Laboratory data

formula	volume of the conventional unit cell (lab-measured) [Å³]
CaPtF6 (R-3, hexagonal axes, Z = 3, diffraction)	351.5
SiBCNH3Cl3 (R3c, hexagonal axes, Z = 18, diffraction)	3125
C5H12O2NCl (P21, 42 atoms per cell, diffraction)	399
InNi21B20 (Pm-3m, Z = 1, 80 K, diffraction)	368
LaH2 (fluorite, Fm-3m, Z = 4, 298 K)	181.9
Ta2C (P-3m1, 3 atoms per cell)	41.03
MnFe2Si (Fm-3m, Z = 4, polycrystal, 295 K, X-ray diffraction)	183.7
ScIr (Pm-3m, 2 atoms per cell)	32.95